DFT results

## trigonal Na2Sn(PO4)2 (P-3, trigonal)
DFT-r2SCAN results
ΔE_hull: 0.0 meV per atom
E_coh per atom: 5.00 eV/atom
D_calc: 3.40 g/cm^3
formation enthalpy with spin-orbit coupling: -2.315 eV/atom

## triclinic C9H14O3 (P-1, triclinic)
r2SCAN+rVV10 results
mean Bader effective charge Q_B of C: 0.15 e
mean Bader effective charge Q_B of H: 0.17 e
mean Bader effective charge Q_B of O: -1.22 e

## A15 Nb3Pb (Pm-3n, cubic)
DFT (LDA) results
volume per atom: 18.3 Å^3/atom
observed: volume 18.96 Å³/atom (diffraction)

## rhombohedral K4ThPu3Se8 (R-3m, rhombohedral)
r2SCAN+rVV10 results
magnetic moment on the thorium atom: 0.05 Bohr magnetons
magnetic moment on the plutonium atom: 5.05 Bohr magnetons

## orthorhombic Ca2MgS3 (Immm, orthorhombic)
DFT-r2SCAN results
E_g (r2SCAN, no SOC): 3.06 eV

## orthorhombic Au3NbTe2Se2 (Cmm2, orthorhombic)
HSE06 + spin-orbit coupling results
relaxation-time-normalized electrical conductivity of the undoped crystal parallel to the a axis at 900 K: 0.0010 ×10¹⁸ per Ω m s
relaxation-time-normalized electrical conductivity of the undoped crystal parallel to the b axis at 900 K: 0.00078 ×10¹⁸ per Ω m s
undoped electrical conductivity over relaxation time along the c axis at 900 K: 0.00073 ×10¹⁸ per Ω m s

## CoCuIn2Sn4 (C2/m), (130) surface, no spin
DFT-r2SCAN results
remark: perhaps lowered by a distortion
γ_surf: 0.56 J/m^2

## orthorhombic BaZnGa2Ge (Imm2, orthorhombic)
DFT-r2SCAN results
elastic constant C11: 95.2 GPa
elastic constant C12: 33.0 GPa
elastic constant C13: 37.2 GPa
elastic constant C22: 97.9 GPa
elastic constant C23: 37.5 GPa
elastic constant C33: 94.9 GPa